Calculated properties

We ran EAM (force field) on CsCl-type nickel monoaluminide (pressure: 7.5 GPa) and found that its average volume per atom is 10.9 A^3/atom. When NiAl (Pm-3m) at ambient pressure is measured, the volume is 11.96 Å³/atom (diffraction).